DFT results

[GW (G₀W₀@r2SCAN)] LaTaO₄ [#15]: calculated least direct gap = 6.41 eV, quasiparticle weight at valence top = 0.77, quasiparticle weight at conduction bottom = 0.82, calculated band gap with spin-orbit coupling = 6.24 eV, calculated least direct gap with spin-orbit coupling = 6.40 eV
[r2SCAN+rVV10] CaIF [#129]: calculated layer band gap = 4.73 eV, calculated layer least direct gap = 4.95 eV, calculated layer band gap with spin-orbit coupling = 4.62 eV
[r²SCAN] Hf₃Rh₆Zn₂Ga [#71], at 10 GPa: density of states within about 0.4 eV of the Fermi level = 0.407 states/eV per atom
[r2SCAN+rVV10] cubic LaBi(100) with a hexagonal Zr(101̄0) overlayer: work of separation = 1.94 J/m², shortest distance across = 3.08 Å, contact potential = -0.03 eV
[r2SCAN+U] CuCr(PO4)2 [P21/m], at 600 K: lattice thermal conductivity (a) = 3.7 W/(m K), lattice thermal conductivity (b) = 4.0 W/(m K), lattice thermal conductivity (c) = 4.0 W/(m K)
[HSE06] La2W2O9 [P-1]: calculated band gap = 4.5 eV
[r2SCAN+rVV10] amorphous Zr91Y9 oxide (remark: a learned potential made the glass): harmonic heat capacity (500 K) = 0.541 J/(g K), harmonic heat capacity (600 K) = 0.558 J/(g K)
[r2SCAN and r2SCAN+rVV10] In₂(BF₄)F [#8]: highest polar longitudinal frequency = 1150 cm-1
[r2SCAN+U+rVV10 shifted to the HSE06 gap] Rb₂VCl₄ [#139]: onset of direct absorption at 1 per μm = 5.46 eV, calculated onset above band gap = 1.43 eV, onset of direct absorption at 10 per μm = 5.54 eV, direct absorption at 589 nm = 0.00 per μm, efficiency of an ideal solar cell 0.5 μm thick by direct absorption = 0.0 %
[r2SCAN with HSE06 band edges] MoPt2Si3 on AlGaSb2(001) (remark: this method failed its lab check): electron barrier = 0.43 eV, hole barrier = 0.42 eV
[r2SCAN+rVV10] La₄GaAsSe₂ [#10]: field gradient Vzz (Ga) = 6.67 ×10²¹ V/m², field gradient's asymmetry (Ga) = 0.04, quadrupole coupling size (Ga) = 27.6 MHz, highest NQR line (Ga) = 13.8 MHz, field gradient Vzz (As) = 1.79 ×10²¹ V/m², field gradient's asymmetry (As) = 0.02
[r2SCAN shifted to the HSE06 gap] ScAsO4 [Cmcm]: refractive index at long wavelengths = 1.81, electronic permittivity = 3.26, refractive index at 589 nm = 1.83, birefringence at long wavelengths = 0.084, birefringence at 589 nm = 0.090, Abbe number = 47
[sX-LDA] B3 BeS: volume = 14 Å³ per atom
[r2SCAN+rVV10 with HSE06 band edges] cubic La₂Hf₂O₇(110)/cubic PbS(110) heterojunction: valence offset (film less substrate) = -2.09 eV
[r²SCAN] cementite-type Cr₃C: vibrational free energy (50 K) = 60 meV/atom, vibrational free energy (100 K) = 59 meV/atom, vibrational free energy (200 K) = 51 meV/atom, vibrational free energy (298 K) = 36 meV/atom, vibrational free energy (600 K) = -51 meV/atom, vibrational free energy (1000 K) = -221 meV/atom
[r²SCAN] ScFeCoB₂ [#119]: field gradient Vzz (Sc) = -2.46 ×10²¹ V/m², field gradient's asymmetry (Sc) = 0.00, quadrupole coupling size (Sc) = 13.1 MHz, highest NQR line (Sc) = 2.81 MHz, field gradient Vzz (Fe) = -0.99 ×10²¹ V/m², field gradient's asymmetry (Fe) = 0.00
[r2SCAN+rVV10 shifted to the HSE06 gap] C₁₃H₁₄Cl₂N₄OZn [#13]: refractive index at 589 nm (along b) = 1.72, refractive index at 589 nm (at 52° from a) = 1.77, refractive index at 589 nm (at 20° from c) = 1.87
[r²SCAN] Ti₅Ge₃ [#193]: energy of formation = -0.8 eV per atom [experiment: formation enthalpy -558.4 kJ/mol (powder, 298 K, Knudsen effusion mass spectrometry)]
[r2SCAN+rVV10 shifted to the HSE06 gap] C₁₃H₂₂SSi₂ [#2]: refractive index at long wavelengths = 1.77, electronic permittivity = 3.13, refractive index at 589 nm = 1.87, birefringence at long wavelengths = 0.457, birefringence at 589 nm = 0.650, onset of direct absorption at 1 per μm = 2.95 eV
[r2SCAN+rVV10] Sb₄Te₂S [#166]: calculated band gap with spin-orbit coupling = 0.06 eV
[PET-OMAD-S (machine-learned potential)] In₈P₃As₄Sb [#6]: bulk modulus = 54 GPa
[HSE06] GdO(OH) [#11]: calculated band gap = 5.5 eV
[r²SCAN] Y3RhPt2In2Sn [Amm2]: interband ε2 (0.5 eV) = 31, interband ε2 (0.75 eV) = 28, interband ε2 (1 eV) = 21, interband ε2 (1.25 eV) = 17, interband ε2 (1.5 eV) = 14, interband ε2 (2 eV) = 18
[r2SCAN+D3(BJ)] C₁₀H₂CuF₁₂O₄ [#2], at 3 GPa: lowest optical phonon at the zone centre (negative if imaginary) = 43.50 cm⁻¹
[r²SCAN] Y₃Sc₂ [#166] (remark: metallic, and in good metals electrons carry most of the heat): bulk over shear modulus = 1.65, longitudinal sound speed = 4.42 km/s, transverse sound speed = 2.56 km/s, mean sound speed = 2.84 km/s, Debye temperature = 272 K, minimum lattice thermal conductivity = 0.55 W/(m K)
[LDA] cubic HgF₂: volume = 14 Å³ per atom [experiment: volume 14.17 Å³/atom (diffraction)]
[r2SCAN+DMFT at 600 K with a fixed double counting] TlCr₃S₅ [#12]: magnetic ions' share of the states at the poorer edge of the gap by DMFT, taken as 0 if there is no gap or a wide band sets it = 51 %, mean lasting moment of the Cr atoms by DMFT = 2.98 μB
[N12] Sr₂PdAl [#160]: energy of formation = -0.4 eV per atom
[r²SCAN] MgPd₈P₂ [#12]: states at the Fermi level per eV per atom of its element (Pd 4d) = 0.22, states at the Fermi level per eV per atom of its element (P 3p) = 0.37
[r2SCAN+rVV10] Cs4Sn2Te7 [C2/c]: lattice thermal conductivity along a at 300 K by the Boltzmann equation in r2SCAN = 0.24 W/(m K), lattice thermal conductivity along b at 300 K by the Boltzmann equation in r2SCAN = 0.39 W/(m K), lattice thermal conductivity along c at 300 K by the Boltzmann equation in r2SCAN = 0.29 W/(m K), free path beyond which half of the heat is carried at 300 K by the Boltzmann equation in r2SCAN = 9.0 nm, mean lattice thermal conductivity with one isotope of each element at 300 K by the Boltzmann equation in r2SCAN = 0.31 W/(m K), share of the heat-carrying phonons' scattering that is by four-phonon collisions at 300 K by the Boltzmann equation in r2SCAN = 13.0 %
[r2SCAN+rVV10] K2Hg3Ge2Se8 [Aea2]: mean Bader charge (K) = 0.82 e, mean Bader charge (Hg) = 0.41 e, mean Bader charge (Ge) = 1.04 e, mean Bader charge (Se) = -0.62 e
[r²SCAN] La₂AuGa₃ [#25]: shear modulus = 31.0 GPa, Young's modulus = 81.3 GPa, Poisson ratio = 0.31, density = 7.81 g/cm³, hydrostatic bulk modulus = 67.2 GPa, universal anisotropy index = 1.3